Aluminum has an electron affinity of 42 kJ/mol.

For barium, the electron affinity is 14 kJ/mol.